Calculated properties

Crystal; Space group; Case; Functional; Remark; Result; experiment
La2AuSi; Pmmm, orthorhombic; -; DFT (PBEsol); -; "Poisson's ratio from the Hill-averaged bulk and shear moduli 0.362; longitudinal wave speed c_L in a polycrystal 3.429 km s⁻¹; speed of sound (shear waves, polycrystal) 1.592 km s⁻¹; Debye temperature from elastic constants 183.0 K"; -
CaRhNiGa2; I-4m2, tetragonal; -; DFT (PBEsol); -; "Poisson's ratio from the Hill-averaged bulk and shear moduli 0.325; longitudinal wave speed c_L in a polycrystal 4.713 km s⁻¹; speed of sound (shear waves, polycrystal) 2.400 km s⁻¹; Debye temperature from elastic constants 311.6 K"; -
B1 indium(III) phosphide; -; -; DFT-LDA; -; "Poisson's ratio from the Hill-averaged bulk and shear moduli 0.292; longitudinal wave speed c_L in a polycrystal 4.818 km s⁻¹; speed of sound (shear waves, polycrystal) 2.610 km s⁻¹; Debye temperature from elastic constants 318.0 K"; "InP (F-43m): Poisson's ratio = 0.292 (isotropic average of measured elastic constants), longitudinal speed of sound = 5.13 km/s, transverse speed of sound = 3.08 km/s; InP (zincblende, F-43m): Debye temperature = 321 K (0 K)"
YGe3; Pm-3m, cubic; -; DFT-LDA; -; "Poisson's ratio from the Hill-averaged bulk and shear moduli 0.321; longitudinal wave speed c_L in a polycrystal 4.455 km s⁻¹; speed of sound (shear waves, polycrystal) 2.286 km s⁻¹; Debye temperature from elastic constants 287.2 K"; -
Ti3ZrO; Pm-3m; -; DFT (PBEsol); -; "Poisson's ratio from the Hill-averaged bulk and shear moduli 0.299; longitudinal wave speed c_L in a polycrystal 6.554 km s⁻¹; speed of sound (shear waves, polycrystal) 3.509 km s⁻¹; Debye temperature from elastic constants 475.6 K"; -
TiCu4Cd; F-43m, cubic; on the lattice of ZrCu4Cd; DFT (PBEsol); -; "Poisson's ratio from the Hill-averaged bulk and shear moduli 0.283; longitudinal wave speed c_L in a polycrystal 4.827 km s⁻¹; speed of sound (shear waves, polycrystal) 2.656 km s⁻¹; Debye temperature from elastic constants 365.5 K"; -
Ca2Ru2BC; P4mm, tetragonal; -; DFT (r2SCAN); doubtful; Poisson's ratio from the Hill-averaged bulk and shear moduli 0.140; -
Cs3KH4; Pm-3m, cubic; -; PET-OMAD-S (machine-learned potential); -; "Poisson's ratio from the Hill-averaged bulk and shear moduli 0.246; longitudinal wave speed c_L in a polycrystal 2.700 km s⁻¹; speed of sound (shear waves, polycrystal) 1.566 km s⁻¹; Debye temperature from elastic constants 168.9 K"; -
half-Heusler TiRhSb; -; -; DFT-LDA; -; "Poisson's ratio from the Hill-averaged bulk and shear moduli 0.335; longitudinal wave speed c_L in a polycrystal 5.480 km s⁻¹; speed of sound (shear waves, polycrystal) 2.727 km s⁻¹; Debye temperature from elastic constants 346.4 K"; -